We ran r²SCAN+U on orthorhombic La₃Ni₂O₇ (space group Cmcm, No. 63) and found that its ΔHf is -2.81 eV atom⁻¹.
We ran r²SCAN+rVV10 on trigonal As₂Cs₂S₆Sn (space group P3̄m1, No. 164) and found that its S quadrupolar coupling magnitude is 26.4 MHz and its highest-frequency S NQR line is 15.1 MHz.
We ran PET-MAD-S 1.6 (machine-learned potential) on YGaTe2 (space group Amm2) (remark: doubtful: this method may have relaxed the cell to another structure than the given one) and found that its lowest ω_opt(Γ) (< 0 if imaginary) is 50.64 cm⁻¹.
We ran DFT-LDA on hexagonal Se₂Zr (space group P6₃mc, No. 186) (same cell size and shape as TiSe₂) and found that its DOS near EF (about ±0.2 eV) is 0.257 states/eV per atom.
When tetragonal AgAsAuMnTe₄ (space group I4̄, No. 82) is calculated with BEEF-vdW, the volume per atom is 32.9 Å³ per atom.
We ran r2SCAN meta-GGA on β-NNbO and found that its upper limit of the phonon spectrum is 827 cm⁻¹, its average phonon frequency is 420 cm⁻¹, its first-moment Debye temperature is 806 K, its maximum phonon gap is 0 cm⁻¹, its zero-point vibrational energy is 78.2 meV per atom and its isochoric specific heat capacity (298 K) is 0.430 kJ/(kg K).
When monoclinic AgAlCdTe₃ (space group Cm, No. 8) is calculated with r2SCAN meta-GGA, the G-modulus is 15 GPa and the Young's modulus of elasticity is 42 GPa.
We ran r²SCAN+rVV10 on rhombohedral I₂Pb₂Po (space group R3̄m, No. 166) and found that its average Bader volume of Pb is 28.0 Å3, its average Bader volume of Po is 43.8 Å3 and its average Bader volume of I is 49.8 Å3.
We ran r2SCAN meta-GGA on hexagonal LaPRh (space group P6₃/mmc, No. 194) and found that its B0 is 120 GPa.
When trigonal Ge₂La₃O₁₄SbZn₃ (space group P321, No. 150) is calculated with r2SCAN meta-GGA, the volume per atom is 13.7 Å³ per atom. Experiment gives Ge2La3O14SbZn3 (C2) a volume of 13.53 Å³/atom (diffraction).
We ran r²SCAN+D3 on cubic O₃Sc₂ and found that its static dielectric constant is 15.2. As measured, it has a static permittivity of 14 (bixbyite).
When tetragonal BiCsMn (space group P4/nmm, No. 129) is calculated with r²SCAN+rVV10 and PBEsol+U, the electronic part of the relative permittivity (εel) is 9.94, the ε_ionic is 2.85, the refr. index is 3.15, the n_max − n_min is 0.712, the optical reflectivity at photon energies below Eg is 0.269 and the electronic contribution to the polarizability is 18.8 Å³ per formula unit.